DFT results

Compound, Space group, System, expt., Functional, Remark, Result
monoclinic Pt2Si4Sr3, C2/m, -, -, r2SCAN, -, free-carrier plasma energy without interband screening 3.88 eV; unscreened plasma energy (minimum over polarisation directions) 0.89 eV; lowest bulk plasmon energy 13.31 eV; total solar absorptance of an opaque surface 52 %; visible light transmittance of a 10 nm film 44 %; bandwidth of hyperbolic dispersion 0.80 eV
monoclinic AtBrCd, P21/m, -, -, r2SCAN+rVV10, -, Cd 4d orbital occupancy per atom 10; mean energy of the filled cadmium 4d states measured from the valence band edge -8.19 eV; At 6p orbital occupancy per atom 5.5; mean energy of the filled astatine 6p states measured from the valence band edge -1.68 eV; Br 4p orbital occupancy per atom 5.6; mean energy of the filled bromine 4p states measured from the valence band edge -2.62 eV
RbBiGeS4, P21/c, -, "volume 27.41 Å³/atom (153 K, diffraction)", PBE, -, volume 29 A^3/atom
tetragonal Cu4GaSi3Y2, P-4m2, -, -, r2SCAN, -, average interband ε₂ between 800 and 2500 nm 24
orthorhombic B3H2Na3O7, Pnma, at 300 K, -, r2SCAN, -, cubic anharmonic force as a percentage of the harmonic force at classical thermal displacements 15
AlB2-type zirconium boride, -, -0.5% biaxial strain in the (10-10) plane, -, HSE06, -, softest optical mode frequency at q = 0 (negative if unstable) 473.0 1/cm
Zn4Sb2Te3, P2221, -, -, evGW0 from r2SCAN, -, smallest direct gap from eigenvalue self-consistent GW0 2.05 eV
monoclinic C3KN5O4, P21/c, -, -, r2SCAN, -, B/G 2.24; speed of sound (longitudinal) 3.25 km/s; shear sound velocity 1.72 km/s; vm 1.92 km/s; Debye temperature 244 K; minimum lattice thermal conductivity 0.67 W/mK
monoclinic Cu4La3Pt2, C2/m, -, -, r2SCAN, -, average net Bader charge per La atom 1.55 e; average net Bader charge per Pt atom -1.42 e; average net Bader charge per Cu atom -0.46 e
manganese(II) aluminate spinel, -, -, "formation enthalpy -2100 kJ/mol (298 K, thermochemical tables)", PBE0, -, formation energy from the elements -2.9 eV per atom
tetragonal PdTa, P4/nmm, -, -, r2SCAN, -, volumetric mass density 14.56 g/cc; formation energy with respect to competing phases -10 meV atom⁻¹; cohesive energy (E_coh) 6.40 eV per atom; density of states at the Fermi level 0.48 per eV per atom
WRuCoIr, Pmmm, -, -, r2SCAN+rVV10, doubtful: it includes the strain energy of another functional's geometry, formation energy from the elements -0.1 eV per atom
monoclinic HfNi2Zr2, C2/m, "(001)-oriented surface, no spin", -, r2SCAN, -, surface formation energy 1.8 J m-2
monoclinic Cl6MnPdRb, Cm, -, -, HSE06, -, magnitude of the largest Mn magnetic moment within atomic spheres 4.35 μB; magnitude of the largest Pd magnetic moment within atomic spheres 0.45 μB
Dy2ZnS4, Pnma, -, -, r2SCAN, -, volume 24 A^3/atom
rhombohedral CrCs2O12Pu3, R-3m, -, -, r2SCAN, -, dNN(Pu–O) 1.92 Å; dNN(Cr–O) 1.94 Å; dNN(Cs–O) 3.27 Å
monoclinic O9TiV3, Cc, -, -, r2SCAN+U, -, magnetization 0.058 T
Mn3Sn2S2, R-3m, -, -, r2SCAN, -, modulus of elasticity in shear 32 GPa; Young's modulus of elasticity 78 GPa
Au(001) bonded to Li-terminated LiAlO2(101), -, -, -, r2SCAN+rVV10, this method failed a lab check: a work of adhesion's change between two substrates, interface separation energy 0.66 J m-2; work of adhesion (capped at twice the metal surface energy) 0.66 J m-2; angle of contact 122 °
orthorhombic ordered YIn1.5Al1.5, Pmmm, -, -, PBEsol, -, softest optical mode frequency at q = 0 (negative if unstable) 78.45 1/cm; electron-phonon coupling strength λ 0.355; electron MFP at 300 K 11.50 nm
antiperovskite AlCSm3, -, holes, -, r2SCAN + SOC, "The undoped crystal's own electrons and holes change the coefficient by 10 μV/K or more up to 10²⁰ per cm³ at 300 K, up to 10²¹ at 600 K and up to 10²¹ at 900 K, and the second set's often at heavier doping and lower temperature too. Those values hang on the overlap, and on giving electrons and holes the same relaxation time. r2SCAN can close a real gap", "Seebeck coefficient (1e+18 cm⁻³ doping, 300 K) 11 μV/K; Seebeck coefficient (1e+19 cm⁻³ doping, 300 K) 13 μV/K; Seebeck coefficient (1e+20 cm⁻³ doping, 300 K) 26 μV/K; Seebeck coefficient (1e+21 cm⁻³ doping, 300 K) 57 μV/K"
trigonal AgBr6Cs2Pu, P-3m1, -, -, r2SCAN+rVV10, -, absolute local spin moment on Pu including SOC 4.61 μB; net spin magnetic moment including spin–orbit interaction 4.86 μB per formula unit
Cd2SnAs4, Pnma, -, -, r2SCAN+rVV10 shifted to the HSE06 gap, -, "refractive index extrapolated to infinite wavelength 3.69; high-frequency relative permittivity 13.6; 589 nm refractive index 4.16; long-wavelength Δn 0.191; birefringence value (Δn) at λ = 589 nm 0.508; E_onset (direct absorption, α = 1/μm) 0.84 eV"
rutile CrO2, P42/mnm, "double counting: following, kelvin: 600", -, "PBEsol+DMFT at 600 K, paramagnetic", -, calculated energy gap of the paramagnetic state from dynamical mean-field theory 0.0 eV; largest long-lived local moment along one axis in paramagnetic DMFT 1.90 μB; largest unscreened (instantaneous) local moment along one axis within DMFT 2.37 μB